With DFT (r2SCAN), we obtain for a disordered solid solution of SrZr0.75Hf0.25O3 (space group Pnma, orthorhombic) an atomic volume of 13.8 Å3/atom. Calculations on Na8OBr3Cl3 (space group R-3m, rhombohedral) with r²SCAN+rVV10 yield an atomic volume of 24.3 Å3/atom. With DFT (r2SCAN), we obtain for BaAgB3S6 (space group Cc, monoclinic) an atomic volume of 22.8 Å3/atom. Calculations on NaCuGe2Te3 (space group P63mc, hexagonal) with HSEsol yield an atomic volume of 25.3 Å3/atom. Calculations on Li16Cu32GaGe3Si12 (space group Im-3m, cubic) with DFT (r2SCAN) yield an atomic volume of 11.8 Å3/atom. Calculations on Na3Ca2TaO6 (space group C2/m, monoclinic) with DFT (r2SCAN) yield an atomic volume of 12.8 Å3/atom. Measurements on Na3Ca2TaO6 (Fddd) find a volume of 12.81 Å³/atom (298 K, diffraction). With DFT (r2SCAN), we obtain for ScMg2Pt (space group Cmcm, orthorhombic) an atomic volume of 20.0 Å3/atom. With DFT (r2SCAN), we obtain for ordered Sn0.125Si0.875 (space group R3, rhombohedral) ((0001) plane strained biaxially by +1.5%) an atomic volume of 20.1 Å3/atom.